Comparing methods with experiment: volume

SmZn5 (P6/mmm)
- calculated, r²SCAN+rVV10: 16.71 Å³/atom
- calculated, SevenNet-l3i5 (machine-learned potential): 17.65 Å³/atom
- calculated, DFT-r2SCAN: 16.91 Å³/atom
- calculated, DFT-PBE: 17.52 Å³/atom
- calculated, DFT-PBEsol: 17 Å³/atom
- expt.: 17.68 Å³/atom (diffraction)

SmCo(SeO3)2Cl (P-1)
- calculated, r²SCAN+U: 15.45 Å³/atom
- expt.: 15.36 Å³/atom (diffraction)

BaGa2Sb2 (Pnma)
- calculated, r²SCAN+rVV10: 29.08 Å³/atom
- expt.: 29.04 Å³/atom (293 K, diffraction)

orthoferrosilite (FeSiO3)
- calculated, DFT-r2SCAN: 10.95 Å³/atom
- calculated, DFT-PBE: 12.27 Å³/atom
- calculated, PBE0: 11.15 Å³/atom
- calculated, r²SCAN0: 10.83 Å³/atom
- calculated, DFT-HSE06: 11.17 Å³/atom
- calculated, MS2: 11 Å³/atom
- calculated, r²SCAN+U, at 300 K with vibrations: 11.18 Å³/atom
- calculated, HSEsol: 10.76 Å³/atom
- expt.: 10.94 Å³/atom (diffraction)
- expt.: 10.94 Å³/atom (297 K, diffraction)

PbPo (Fm-3m)
- calculated, PET-MAD-S 1.6 (machine-learned potential): 37.03 Å³/atom
- calculated, HSE06+D3: 34.4 Å³/atom
- calculated, r²SCAN+rVV10: 36.22 Å³/atom
- calculated, DFT-PBEsol: 35.51 Å³/atom
- calculated, DFT-HSE06: 36.66 Å³/atom
- calculated, DFT-r2SCAN: 37.03 Å³/atom
- calculated, optB86b-vdW: 36.5 Å³/atom
- calculated, TM: 35.8 Å³/atom
- expt.: 35.77 Å³/atom (diffraction)

BaDy2MnO5 (Pnma)
- calculated, r²SCAN+U: 14.11 Å³/atom
- expt.: 14.22 Å³/atom (diffraction)

Ag2HfS3 (Cmce)
- calculated, DFT-r2SCAN: 20.33 Å³/atom
- expt.: 20.21 Å³/atom (diffraction)

C7H4N3OTl (P-1)
- calculated, r²SCAN+rVV10: 11.62 Å³/atom
- expt.: 12.14 Å³/atom (120 K, diffraction)